Simulation summary

At the MACE-MPA-0 (machine-learned potential) level, YGa2Cu3O6 [C2/m] shows a shear modulus (Hill average) of 46.06 GPa, a Young's modulus (Hill average) of 123.3 GPa, a highest zone-centre vibration of the computed cell of 649.4 cm⁻¹, an energy of mixing from YCuO2 and GaCuO2 in the R-3m structure of 51.85 meV/atom, a Poisson's ratio (Hill average) of 0.338 and a longitudinal speed of sound in a polycrystal of 5.817 km/s. At the DFT (r2SCAN) level, YSc12In3 [P4/mmm, No. 123] shows a field gradient Vzz (Y) of 4.11 ×10²¹ V/m² and a field gradient's asymmetry (Y) of 0.00. According to DFT (r2SCAN), Ba2NiSi3 [Fmmm, No. 69] (remark: metallic, and in good metals electrons carry most of the heat) has a bulk over shear modulus of 1.64, a longitudinal sound speed of 4.86 km/s, a transverse sound speed of 2.82 km/s, a mean sound speed of 3.13 km/s, a Debye temperature of 320 K and a minimum lattice thermal conductivity of 0.69 W/(m K). At the DD-RSH-CAM level, a vacancy on the S sublattice in CaCuSF [P4/nmm, No. 129] shows a transition level above valence band (-1/-2) of 3.58 eV and a transition level below conduction band (-1/-2) of 0.24 eV. According to DFT (r2SCAN), YRhF6 [R-3] has an elastic constant (C15) of -5.4 GPa. At the hybrid DFT (HSE06) level, Ag2CdSnS4 [Pm, No. 6] shows a calculated band gap of 0.42 eV. At the r2SCAN with HSE06 band edges level, Ba vacancy in Ba2LaTaO6 [C2/m] (remark: further charges may be stable) shows a zero phonon line (electron capture at charge -1) of 3.97 eV, a relaxation energy (electron capture at charge -1) of 1.43 eV, a mean phonon energy (electron capture at charge -1) of 54 meV, a lower bound on the Huang Rhys factor (electron capture at charge -1) of 26.4, a classical barrier to nonradiative capture (electron capture at charge -1) of 1.12 eV and an emission peak if radiative (electron capture at charge -1) of 2.53 eV. According to HSE03, ScCo2Pb [Fm-3m] (remark: doubtful) has a lowest optical phonon at the zone centre (negative if imaginary) of 140.4 cm⁻¹. According to DFT (r2SCAN), YNaS2 [P2/m, No. 10] has a formation energy of -2.10 eV per atom. At the r2SCAN+rVV10 with HSE06 band edges level, a Li atom occupying a Cd lattice site in K2NiF4-type rubidium tetrachlorocadmate (at the allowed chemical potentials that minimize its formation energy) (remark: further charges may be stable) shows a formation energy with Fermi level at valence band top (charge +1) of 1.65 eV, a formation energy with Fermi level at valence band top (charge 0) of 0.74 eV and a formation energy with Fermi level at valence band top (charge -1) of 2.46 eV. At the HSEsol level, MgZn2As2 [P-3m1, No. 164] shows a formation energy of -0.44 eV per atom. According to hybrid DFT (HSE06), Ag2HgGeO4 [Fmm2] has a calculated least direct gap of 0.94 eV, a calculated band gap with spin-orbit coupling of 0.81 eV and a calculated least direct gap with spin-orbit coupling of 0.92 eV. According to MACE-MPA-0 (machine-learned potential), SrTlO6Br [P312, No. 149] has a volume of 15.6 Å³ per atom. Experiment gives AlP (F-43m) a static permittivity of 9.8 (compilation). According to r2SCAN+D3(BJ)-ATM, zinc-blende aluminum monophosphide has a static dielectric constant of 9.4. According to DFT (r2SCAN), V3Mo2Fe [P4/mmm, No. 123] has a states at the Fermi level per eV per atom of its element (V 3d) of 0.45, a states at the Fermi level per eV per atom of its element (Mo 4d) of 0.35 and a states at the Fermi level per eV per atom of its element (Fe 3d) of 0.29. According to HSE06+SOC, electrons in SrZnAsF [P4/nmm] has a highest power factor over relaxation time (with a coefficient of at least 100 microvolt per K, 900 K) of 18 ×10¹⁰ W/(m K² s). At the r2SCAN+U level, δ-manganese(II) orthogermanate shows a rms displacement along one axis at 0 K (Mn) of 0.042 Å, a rms displacement along one axis at 0 K (Ge) of 0.033 Å and a rms displacement along one axis at 0 K (O) of 0.053 Å. At the DFT (r2SCAN) level, a neutral vacancy on the Ni sublattice in ScNiC2 [P4/nmm, No. 129] (Ni-rich) shows a formation energy of 0.72 eV. At the r2SCAN+rVV10 level, the (100) surface of In2Ga3Sb3As2 [Imm2] shows a surface energy of 0.68 J/m². At the r2SCAN+rVV10 level, C24H38Cu4I6N4O4 [P-1, No. 2] shows a nearest neighbours (Cu–Cu) of 2.41 Å and a nearest neighbours (Cu–I) of 2.54 Å. At the r2SCAN+rVV10 level, Sn3TeSeS [P2_1/m, No. 11] shows an energy above hull of 41 meV/atom, a cohesive energy of 3.50 eV/atom, a density of 5.80 g/cm³ and a formation energy with spin-orbit coupling of -0.375 eV/atom. According to DFT (r2SCAN), Ca3Au8Al3 [C2/m] has a calculated band gap of 0.00 eV. At the r2SCAN+rVV10 shifted to the HSE06 gap level, trifluorophosphine oxide [P-3m1, No. 164] shows a refractive index at long wavelengths of 1.40, an electronic permittivity of 1.96, a refractive index at 589 nm of 1.41, a birefringence at long wavelengths of 0.052, a birefringence at 589 nm of 0.053 and a Abbe number of 100. At the DFT (r2SCAN) level, CaMgIn2 [Fm-3m, No. 225] shows a vibrational free energy (50 K) of 21 meV/atom, a vibrational free energy (100 K) of 14 meV/atom, a vibrational free energy (200 K) of -13 meV/atom, a vibrational free energy (298 K) of -51 meV/atom, a vibrational free energy (600 K) of -214 meV/atom and a vibrational free energy (1000 K) of -489 meV/atom.